Crystal	Space group	Case	Functional	Remark	Result	measured
MnCu4In	P63mc	(10-10) surface	RPBE	on (10−10), next to Mn	RPBE transition-state energy for H2 dissociation 0.39 eV	-
CsCe(CO3)2	C2/c, #15	-	r²SCAN+U	-	cesium electric field gradient (Vzz) 2.87 ×10²¹ V/m²; ηQ(Cs) 0.99; magnitude of the Cs quadrupole coupling constant 0.238 MHz; max. NQR freq. (Cs) 0.046 MHz; carbon electric field gradient (Vzz) 2.89 ×10²¹ V/m²; ηQ(C) 0.19	-
WAs2Se2	P3m1	-	r²SCAN+rVV10	-	mean atomic volume 22.8 Å^3/atom	-
V2Mo4N7	P63/mcm, #193	-	r²SCAN	-	mean atomic volume 9.9 Å^3/atom	-
B2 YRh	Pm-3m, #221	-	r²SCAN	-	calculated density 7.99 g/cm³; E_hull (compound itself excluded from the hull) -81 meV atom⁻¹; atomisation energy per atom 5.65 eV per atom; electronic density of states at the Fermi level N(EF) 0.44 per eV per atom	-
Hf2Ru3N5	I4/mmm, #139	-	PBEsol	-	magnetic moment per atom 0.10 μB per atom	-
NaMgVO4	Cmcm	-	r²SCAN+U	-	K0 96 GPa	-
CsGeVI6	C2, #5	-	r²SCAN+U+rVV10	-	⟨V_Bader⟩(Cs) 40.5 Å^3; ⟨V_Bader⟩(Ge) 18.7 Å^3; ⟨V_Bader⟩(V) 11.8 Å^3; ⟨V_Bader⟩(I) 48.4 Å^3	-
Pd(SeO3)2	P21/c	at 600 K	r²SCAN	-	κL 5.7 W/m-K; κL (isotopically pure) 5.7 W/m-K; phonon thermal conductivity for a grain size of 100 nm 4.0 W/m-K; lattice heat diffusivity 2.2 mm²/s; constant-volume heat capacity 2.62 MJ/(m³ K); Cv-weighted anharmonic phonon linewidth as % of frequency 2.6	-
ScNi8P2	C2/m	-	r²SCAN	metallic, and in good metals electrons carry most of the heat	electronic thermal conductivity LσT at 300 K (Wiedemann–Franz) 35 W/m-K; B/G 2.66; P-wave velocity VP 6.31 km s⁻¹; S-wave velocity VS 3.16 km s⁻¹; average acoustic velocity 3.54 km s⁻¹; T_Debye 466 K; minimum lattice thermal conductivity κ_min 1.4 W/m-K	-
cubic Laves phase CaNi2	-	-	r²SCAN	-	peak center of the strongest Raman line 236 1/cm	-
Ba5Ga2As6	Pbam, #55	-	r²SCAN+rVV10	-	Bader partial charge averaged over Ba sites 1.31 e; Bader partial charge averaged over Ga sites 0.47 e; Bader partial charge averaged over As sites -1.25 e	-
LiLa2AgO2S2	P-4m2, #115	-	r²SCAN	-	electron effective mass 0.47 m_e	-
La3Ga5O12	Pm, #6	-	HSE06, with r²SCAN's spin-orbit correction	-	calculated photodiode band gap 4.49 eV	-
RbCdP	P63/mmc	on the lattice of KCdP	vdW-DF	-	calculated bandgap energy 0.27 eV	-
Sr2LaAg6	P6/mmm, #191	-	r²SCAN	-	color coordinate L* 83; colour parameter a* -2; color parameter b* 8; CIELAB chroma 8	-
Cs2TaVCl12	P2/m	-	PBEsol	-	calculated bandgap energy 0.96 eV	-
LaBiW2O9	P21/c, #14	-	r²SCAN	-	calculated density 8.02 g/cm³; E_hull (compound itself excluded from the hull) 44 meV atom⁻¹; atomisation energy per atom 6.14 eV per atom	-
Pd2Si	R-3m, #166	-	r²SCAN	-	stiffness matrix element C11 267 GPa; stiffness matrix element C12 160 GPa; stiffness matrix element C13 133 GPa; stiffness matrix element C33 154 GPa; stiffness matrix element C44 80.4 GPa; stiffness matrix element C14 4.2 GPa	-
hexagonal Hf5Ge3(0001)/AlB2-type yttrium disilicide (11-20) stack	-	-	r²SCAN+rVV10	-	work of separation 2.94 J m-2; minimum interfacial distance 2.60 Å; Φ(Hf5Ge3) − Φ(YSi2) -0.53 eV	-
cubic ZrPt3	-	-	PBEsol	-	mean atomic volume 15.9 Å^3/atom	volume 15.88 Å³/atom (diffraction)
non-crystalline Y0.45Ta0.24Ti0.22Sc0.09O1.85	-	-	r²SCAN+rVV10	a learned potential made the glass	amorphous limit of thermal conductivity (Cahill–Pohl) at 300 K 0.98 W/m-K; Cahill–Pohl κ_min in the high-temperature limit 1.1 W/m-K; vL 5.34 km s⁻¹; transverse sound velocity vt 2.82 km s⁻¹	-
Mg2CdZn3Se6	P3m1, #156	-	r²SCAN	-	calculated density 4.619 g/cm³; mean NN distance 2.505 Å; lattice constant a 4.116 Å; cell parameter along the c axis 20.36 Å; average distance from the Se site to its 4 nearest neighbors 2.530 Å	-
silica(001) (P41212)/cubic xenon(100) stack	-	-	r²SCAN+rVV10	-	minimum interfacial distance 2.64 Å	-